DFT results

Task: estimate the r2SCAN meta-GGA result for ThGeS (I4/mmm).
Answer: D(E_F) 0.22 per eV per atom

Q: What does HSE06 hybrid DFT give for Hf on Si's site next to interstitial F in alpha-quartz SiO2 (P3221) (remark: the host may rearrange around Hf_Si–F_i(0); Hf_Si–F_i can rearrange into a lower defect; F_i can rearrange into a lower defect)?
A: The binding energy of the complex for (Hf_Si–F_i)^× formed from Hf_Si^× + F_i^× (energy released on pairing) is 0.81 eV.

Task: estimate the r2SCAN+rVV10 result for Co3RhSe8 (C2/m).
Answer: maximum ρλ over the transport axes 24.5 ×10⁻¹⁶ Ω m²

Task: estimate the MS-B86bl result for ScKTe2 (P-421m).
Answer: direction-averaged hole mass m_h (harmonic mean) 0.441 m0

Q: What does PET-OMat-S+D3(BJ) (machine-learned potential) give for Al2SSeTe (Cm)?
A: The softest optical mode frequency at q = 0 (negative if unstable) is 47.36 1/cm, the mean phonon thermal conductivity κ_ph at a temperature of 300 K is 6.508 W/m-K and the κ_l,avg (300 K, no isotope scattering) is 6.749 W/m-K.

Q: What does r2SCAN meta-GGA give for CaCoIr (Imma)?
A: The magnetization M is 0.00 μ_B/atom.

Task: estimate the r2SCAN with HSE06 band edges result for a bromine-on-oxygen antisite defect in Ba2(BO3)Br (P-3m1) (growth conditions giving the lowest defect formation energy).
Answer: formation energy at the VBM for charge state 0 2.20 eV and formation energy at the VBM for charge state -1 5.70 eV

Q: What does MACE-MPA-0 (machine-learned potential) give for InGaNAs (Pmm2) (remark: doubtful: it relaxed to a cell whose proportions differ from the given one's by over 8%)?
A: The softest optical mode frequency at q = 0 (negative if unstable) is 25.84 1/cm.

Task: estimate the PET-OMAD-S (machine-learned potential) result for LaY2NC2 (P-3m1) ((0001) biaxial strain, ε = +1%).
Answer: average volume per atom 16.8 Å³/atom

Task: estimate the r2SCAN+rVV10 result for RbGaSn2F8 (P-1).
Answer: first-neighbor distance r(Ga–F) 1.88 angstrom, first-neighbor distance r(Sn–F) 2.18 angstrom and first-neighbor distance r(Rb–F) 2.84 angstrom

Q: What does r2SCAN meta-GGA give for A15 Nb3Si (Pm-3n)?
A: The average volume per atom is 16.6 Å³/atom.
When Nb3Si (Pm-3m) is measured, the volume is 18.79 Å³/atom (diffraction).

Q: What does HSE06 hybrid DFT give for UMoO6 (P21/c)?
A: The largest eigenvalue of the κ_l tensor at 300 K (HSE06 + BTE) is 1.01 W/m-K.

Task: estimate the r2SCAN+rVV10 result for TlPaCl6 (C2/m).
Answer: average volume per atom 30.2 Å³/atom

Task: estimate the r2SCAN meta-GGA result for Ca4MgZn2 (R-3m).
Answer: formation enthalpy -0.11 eV atom⁻¹

Q: What does r2SCAN+U give for dipotassium manganate (K2MnO4) (Pnma)?
A: The square root of the per-axis mean-square displacement (MSD) of K at 0 K is 0.064 angstrom, the square root of the per-axis mean-square displacement (MSD) of Mn at 0 K is 0.045 angstrom and the square root of the per-axis mean-square displacement (MSD) of O at 0 K is 0.077 angstrom.

Task: estimate the r2SCAN meta-GGA result for Sc5Ga (Cm).
Answer: Sc 3d orbital occupancy per atom 1.9, DOS-weighted average of E − E_F over occupied Sc 3d states -1.02 eV, Ga 4s orbital occupancy per atom 1.3, DOS-weighted average of E − E_F over occupied Ga 4s states -6.23 eV, Ga 4p orbital occupancy per atom 2.7 and DOS-weighted average of E − E_F over occupied Ga 4p states -1.98 eV